DFT results

K2PtCl6-type ZrTl2Cl6 by HSE06 => calculated E_g (direct) 4.75 eV
w-BN by HSE06 => calculated E_g (direct) 9.90 eV; vs measured: BN (hexagonal (layered), P63/mmc): smallest direct gap 6.42 eV (film, 300 K, photocurrent excitation spectroscopy)
(C4H5O2N3)(NH3) in P1, no. 1 by HSE06+D3 => calculated E_g (direct) 3.91 eV, crystal density 1.50 g/cm³, energy relative to competing phases 102 meV/atom
WOSCl2 in Imm2, no. 44 by HSE06 => calculated E_g (direct) 2.89 eV
Fe3O4 in I41/amd by r2SCAN+U => calculated E_g (direct) 1.52 eV
InO2H in Pmn2_1, no. 31 by HSE06 => calculated E_g (direct) 3.44 eV; vs measured: optical gap 3.7 eV (at an unstated temperature, by diffuse reflectance, on a powder)
CdLi2SiS4 in I-4, no. 82 by HSEsol => calculated E_g (direct) 4.49 eV, crystal density 2.88 g/cm³, energy relative to competing phases 10 meV/atom; vs measured: CdLi2SiS4 (Pmn21): band gap 3.76 eV; CdLi2SiS4 (orthorhombic, Pmn21): density 2.88 g/cm³ (X-ray density)
NaAlC in F-43m by HSE06 => calculated E_g (direct) 2.09 eV
PtNa2O2 in Immm, no. 71 by HSE06 => calculated E_g (direct) 3.22 eV, crystal density 6.66 g/cm³, energy relative to competing phases -74 meV/atom
TaAlO4 in P-42_1m, no. 113 by HSE06 => calculated E_g (direct) 4.37 eV
Mg2SrTeO6 in C2/m, no. 12 by r²SCAN => calculated E_g (direct) 4.24 eV
KCrO2 in R-3m by r²SCAN => calculated E_g (direct) 3.00 eV
Cs2Cu2ZrS4 in P42/mcm by r²SCAN => calculated E_g (direct) 2.40 eV
Cs2I3Br in C2/m, no. 12 by HSE06 => calculated E_g (direct) 2.56 eV
Rb2Te3 in Cmc2_1, no. 36 by HSE06 => calculated E_g (direct) 1.27 eV
Ga3AsSe2 in P3m1 by r2SCAN+D4 => calculated E_g (direct) 0.74 eV